{"compound": "rutile-type iridium dioxide", "system": "at a pressure of 3 GPa", "method": "r2SCAN meta-GGA", "atomic volume [Å³/atom]": 10.5, "measured": "IrO2 (P42/mnm) at ambient pressure: volume = 10.68 Å³/atom (diffraction)"}